Simulation summary

We ran r2SCAN+D4 on MoO3-II (P21/m) and found that its electron density-of-states effective mass is 2.63 m0, its minimum interband spacing to the next-higher band over near-edge electron states is 0.05 eV, its electron effective mass in the lightest direction is 0.61 m0, its splitting between the lowest and next conduction bands at the conduction band minimum is 0.08 eV, its m*_DOS,h is 5.24 m0 and its smallest separation ΔE_min to the next band for near-edge hole states is 0.00 eV.
When 3R-ZrCl2 (R3m) is calculated with r2SCAN, the electron density-of-states effective mass is 2.75 m0, the electron effective mass in the lightest direction is 0.82 m0, the electron effective mass in the heaviest direction is 0.94 m0, the splitting between the lowest and next conduction bands at the conduction band minimum is 1.06 eV, the m*_DOS,h is 3.33 m0 and the hole effective mass in the lightest direction is 0.47 m0.
Measurements on CuI (F-43m) find an electron mass of 0.3 m_e (quoted handbook value) and a hole mass of 1.4 m_e (from emission band temperature shift, exciton-electron collision emission). We ran r2SCAN on CuI (P63/mmc) and found that its electron density-of-states effective mass is 0.30 m0, its electron effective mass in the lightest direction is 0.18 m0, its electron effective mass in the heaviest direction is 0.40 m0, its splitting between the lowest and next conduction bands at the conduction band minimum is 1.24 eV, its m*_DOS,h is 3.32 m0 and its hole effective mass in the lightest direction is 1.78 m0.
We ran r2SCAN on Ba₂PbWO₆ (R-3, #148) and found that its electron density-of-states effective mass is 1.57 m0, its electron effective mass in the lightest direction is 0.71 m0, its electron effective mass in the heaviest direction is 0.72 m0, its splitting between the lowest and next conduction bands at the conduction band minimum is 0.40 eV, its m*_DOS,h is 1.03 m0 and its hole effective mass in the lightest direction is 0.45 m0.
When Pb₂GaTaO₆ (R3, #146) is calculated with r2SCAN, the electron density-of-states effective mass is 0.78 m0, the electron effective mass in the lightest direction is 0.35 m0, the electron effective mass in the heaviest direction is 0.35 m0, the splitting between the lowest and next conduction bands at the conduction band minimum is 0.88 eV, the m*_DOS,h is 1.63 m0 and the hole effective mass in the lightest direction is 0.65 m0.
When Ge₃Te₂Se (P3m1, #156) is calculated with r2SCAN+D4, the electron density-of-states effective mass is 0.87 m0, the minimum interband spacing to the next-higher band over near-edge electron states is 0.29 eV, the electron effective mass in the lightest direction is 0.11 m0, the electron effective mass in the heaviest direction is 0.33 m0, the splitting between the lowest and next conduction bands at the conduction band minimum is 0.37 eV and the m*_DOS,h is 1.27 m0.
We ran r2SCAN on Mg2Ga2O5 (C2/m) and found that its electron density-of-states effective mass is 0.33 m0, its electron effective mass in the lightest direction is 0.30 m0, its electron effective mass in the heaviest direction is 0.36 m0, its splitting between the lowest and next conduction bands at the conduction band minimum is 2.21 eV, its m*_DOS,h is 11.45 m0 and its hole effective mass in the lightest direction is 2.94 m0.
When NaYTe₂ (R-3m, #166) is calculated with r2SCAN, the electron density-of-states effective mass is 1.366 m0, the electron effective mass in the lightest direction is 0.44 m0, the electron effective mass in the heaviest direction is 0.69 m0, the splitting between the lowest and next conduction bands at the conduction band minimum is 2.14 eV, the m*_DOS,h is 1.148 m0 and the hole effective mass in the lightest direction is 0.39 m0.
We ran r2SCAN on Sr₂BiSbO₆ (R-3, #148) and found that its electron density-of-states effective mass is 1.00 m0, its electron effective mass in the lightest direction is 0.49 m0, its electron effective mass in the heaviest direction is 0.49 m0, its splitting between the lowest and next conduction bands at the conduction band minimum is 1.77 eV, its m*_DOS,h is 3.80 m0 and its hole effective mass in the lightest direction is 1.17 m0.
We ran r2SCAN on SbPO₄ (antimony orthophosphate) (P2₁/m, #11) and found that its electron density-of-states effective mass is 3.48 m0, its electron effective mass in the lightest direction is 1.28 m0, its electron effective mass in the heaviest direction is 4.91 m0, its splitting between the lowest and next conduction bands at the conduction band minimum is 0.42 eV, its m*_DOS,h is 1.79 m0 and its hole effective mass in the lightest direction is 0.67 m0.
We ran r2SCAN+rVV10 on Sr₃Sc₂O₅Te (P4/mmm, #123) and found that its electron density-of-states effective mass is 0.52 m0, its electron effective mass in the lightest direction is 0.34 m0, its electron effective mass in the heaviest direction is 0.67 m0, its splitting between the lowest and next conduction bands at the conduction band minimum is 0.30 eV, its m*_DOS,h is 4.03 m0 and its hole effective mass in the lightest direction is 0.46 m0.
We ran r2SCAN+D4 on TiNBr (titanium nitride bromide) (R-3m, #166) and found that its electron density-of-states effective mass is 3.86 m0, its minimum interband spacing to the next-higher band over near-edge electron states is 0.85 eV, its electron effective mass in the lightest direction is 0.84 m0, its splitting between the lowest and next conduction bands at the conduction band minimum is 0.87 eV, its m*_DOS,h is 1.77 m0 and its smallest separation ΔE_min to the next band for near-edge hole states is 0.33 eV.